Simulation summary

PET-OMAD-S (machine-learned potential) run on RuO2 in P42/mnm, at 1.5 GPa finished: volume = 10 Å^3/atom [measured: RuO2 (P42/mnm) at ambient pressure: volume 10.45 Å³/atom (diffraction)]
r²SCAN run on Ba2LaNbO6 in P21/c finished: volume = 16 Å^3/atom [measured: Ba2LaNbO6 (C2/m): volume 16.10 Å³/atom (diffraction)]
r²SCAN+rVV10 run on HgZnPo2 in P41212, no spin finished: volume = 36 Å^3/atom
r²SCAN run on cubic BN, under 16 GPa finished: volume = 6 Å^3/atom [measured: BN (F-43m) at ambient pressure: volume 5.91 Å³/atom (diffraction)]
r²SCAN+rVV10 run on Mo3SeS3 in R-3 finished: volume = 19 Å^3/atom
r²SCAN run on CaMgPd5 in I-4m2 finished: volume = 17 Å^3/atom
r²SCAN run on NdRu2P2 in I4/mmm finished: volume = 17 Å^3/atom
r²SCAN+rVV10 run on Cs3RbAg4 in Im-3m finished: volume = 40 Å^3/atom
r²SCAN+rVV10 run on Na3PbSb3Te7 in R3 finished: volume = 32 Å^3/atom
r²SCAN run on Ba3PbN in P4/mmm finished: volume = 34 Å^3/atom
r²SCAN+rVV10 run on Si2As2S in Cc finished: volume = 22 Å^3/atom
GGA-PBEsol run on Ta4AsP3 in C2 finished: volume = 16 Å^3/atom
r²SCAN run on NiCrSe2 in R3m finished: volume = 18 Å^3/atom
r²SCAN run on NaScSi2O6 in C2/c finished: volume = 11 Å^3/atom [measured: volume 11.38 Å³/atom (diffraction)]
HSE run on CaGa2N2 in R-3m finished: volume = 13 Å^3/atom
r²SCAN run on TiSiO4 in I-4 finished: volume = 20 Å^3/atom